Computed values

Tl2Pb2USe6 (C2/m)
functional: r2SCAN+rVV10 shifted to the HSE06 gap
computed blueshift of the absorption onset from the bandgap: 0.40 eV
E_onset (direct absorption, α = 10/μm): 2.41 eV
coefficient of direct absorption for 589 nm light: 0.43 per μm
photovoltaic efficiency limit of a 0.5 μm film from direct optical transitions: 16.4 %

AgInTe2 (No. 122), +0.5% equibiaxial strain in (100)
functional: r2SCAN
computed VBM–CBM gap: 0.53 eV
lab value: unstrained AgInTe2 (I-42d): band gap = 0.96 eV

Sc4InGeC2 (No. 187)
functional: PBEsol
frequency of the lowest Γ-point optical mode (negative values denote imaginary frequencies): 61.88 cm^-1

La2PbI2 (No. 166), +1% equibiaxial strain in (001)
functional: HSE06+D3
relative change in the (001) interplanar spacing: -0.804 %

ordered W0.5Mo0.5S4 (No. 1)
functional: vdW-DF-cx
formation energy: -0.54 eV/atom

Sb2AsP (Cm)
functional: r2SCAN+rVV10
cell volume per atom: 26.4 Å³ per atom

RuAl2 (Fddd)
functional: r2SCAN
cell volume per atom: 13.7 Å³ per atom

Ti2FeNiSn2 (P-4m2)
functional: r2SCAN
remark: the magnetic order is undecided
maximum local magnetic moment: 2.22 μ_B
magnetic polarization J: 0.00 T
absolute value of the spin polarization at E_F: 0.00 %
energetic preference for ferromagnetism over the lowest-lying alternative ordering: -2 meV per magnetic atom

Ga2HfCl4F2 (No. 12)
functional: r2SCAN+rVV10
electron effective mass m*: 1.90 m0

HfZr4N4 (No. 87), neutral Hf vacancy (V_Hf), at the Hf-rich extreme
functional: r2SCAN
formation enthalpy: 2.63 eV

Mn2O(BO3) (P21/c)
functional: r2SCAN+U
E_hull: 0.0 meV per atom
crystallographic density D_x: 4.25 g cm⁻³

SrAl2Sb2O7 (No. 155), small electron polaron
functional: r2SCAN
polaron stabilization energy: 0.32 eV
energy level below the conduction band minimum: 1.14 eV
energy cost of the lattice distortion: 0.82 eV

SrO2 (No. 71)
functional: r2SCAN
cell volume per atom: 15.2 Å³ per atom
lab value: SrO2 (I4/mmm): volume = 13.76 Å³/atom (diffraction)

cementite-type Fe3B
functional: r2SCAN
formation energy of the most stable exchange antisite pair: 2.44 eV

C18H24Br4I2S8 (No. 12)
functional: r2SCAN+rVV10
electron effective mass at 3° from c*: 2.1 m0
electron effective mass along b: 7.1 m0
electron effective mass m_e* at 3° from a: 14 m0

TiAg2 (No. 63)
functional: PBEsol
remark: not the ground state
cell volume per atom: 16.3 Å³ per atom